We ran r2SCAN+rVV10 on La4AsSe2S in P2/m and found that its volume is 27.7 Å³/atom.
We ran DFT-r2SCAN on LuBaIO6 in P312 and found that its volume is 16.5 Å³/atom.
We ran DFT-r2SCAN on tetragonal Ta2Bi2SrO9 and found that its volume is 13.4 Å³/atom. In the lab, it shows a volume of 13.85 Å³/atom (diffraction).
We ran DFT (LDA) on α-SnS in Pnma (-2.25% uniaxial deformation along [010]) (remark: doubtful: it relaxed to a cell whose proportions differ from the given one's by over 8%) and found that its volume is 22.8 Å³/atom. Experiment gives unstrained SnS (Pnma) a volume of 24.19 Å³/atom (diffraction).
We ran DFT-r2SCAN on Hf2Ti2Fe3Ir in P4mm (2 + 2 superlattice) (remark: doubtful) and found that its volume is 14.9 Å³/atom.
We ran r2SCAN+rVV10 on indium iodide (InI3) in C2/c and found that its volume is 45.4 Å³/atom.
We ran DFT-PBEsol on platinum oxide (PtO2) in Pa-3 and found that its volume is 9.9 Å³/atom.
When strontium tin oxide (Sr2SnO4) in Cmce is calculated with AM05, the volume is 14.9 Å³/atom.
We ran PET-OMAD-S+D3(BJ) (machine-learned potential) on scandium indium gallium nitride (Sc2InGaN4) in P2/m (under biaxial strain of +1.6% in the (001) plane) and found that its volume is 11.1 Å³/atom.
We ran DFT-r2SCAN on niobium gallium carbide (Nb6GaC4) in Cmcm and found that its volume is 13.0 Å³/atom.
We ran r2SCAN+rVV10 on Cu4ZrTe4 in I-42m and found that its volume is 24.4 Å³/atom.
When palladium sulfide (Pd3S) in Cmcm (-1.5% uniaxial deformation along [100]) is calculated with DFT-PBEsol, the volume is 15.2 Å³/atom.
When the Ca-Mn-Ir compound Ca2MnIr3 in R-3m is calculated with DFT-r2SCAN, the volume is 17.8 Å³/atom.
When the Ti-Rh-Ir compound Ti4RhIr in P4/mmm is calculated with DFT-r2SCAN, the volume is 15.2 Å³/atom.
We ran DFT-r2SCAN on ScPdSi in P-62m and found that its volume is 16.4 Å³/atom.
We ran DFT-PBEsol on the Hf-Zr-Ga compound HfZrGa2 in C2 (under biaxial strain of -1.5% in the (100) plane) and found that its volume is 18.0 Å³/atom.
We ran r2SCAN+U on francium sodium plutonium iodide (Fr2NaPuI6) in Fm-3m and found that its volume is 48.0 Å³/atom.
We ran OFR2 on niobium nitride (NbN) in Fm-3m and found that its volume is 10.7 Å³/atom. As measured, NbN (Fm-3m) has a volume of 10.50 Å³/atom (diffraction).
When calcium yttrium oxide (CaY2O4) in Fd-3m is calculated with DFT-PBEsol, the volume is 15.5 Å³/atom.
When the Nb-Ni-Au compound NbNi4Au in F-43m is calculated with DFT-r2SCAN, the volume is 12.5 Å³/atom.
When tantalum tungsten boride (Ta2WB6) in R-3m is calculated with PET-OMat-S (machine-learned potential), the volume is 9.1 Å³/atom.
We ran r2SCAN+rVV10 on LiTlCdSe3 in Cm and found that its volume is 27.2 Å³/atom.
When the Co-Pd compound CoPd in Pmma is calculated with DFT-PBEsol, the volume is 12.7 Å³/atom.
When barium silver sulfide (Ba3Ag2S4) in C2/m is calculated with r2SCAN+rVV10, the volume is 26.2 Å³/atom.
When ZrTa2W in P4/mmm is calculated with DFT-r2SCAN, the volume is 18.6 Å³/atom.
We ran OFR2 on Pd2AuAgSn4 in P-3m1 (+1% uniaxial strain along [0001]) and found that its volume is 21.1 Å³/atom.
When Au2Ag2CsRbP2 in C2 is calculated with DFT-r2SCAN, the volume is 32.2 Å³/atom.
When hafnium molybdenum germanide (HfMoGe) in Pnma is calculated with DFT-r2SCAN, the volume is 17.1 Å³/atom.
When calcium palladium silicide (Ca2PdSi) in Amm2 is calculated with DFT-PBEsol, the volume is 24.1 Å³/atom.
When Cu2Ca2OI5 in C2/m is calculated with r2SCAN+rVV10, the volume is 30.1 Å³/atom.
When SbOCl in P4/nmm is calculated with SCAN+rVV10, the volume is 17.6 Å³/atom. In the lab, SbOCl (P21/c) shows a volume of 22.66 Å³/atom (diffraction).
We ran DFT-r2SCAN on MgZnSn2As4 in I-4 (-1% biaxial strain in the (100) plane) and found that its volume is 26.2 Å³/atom.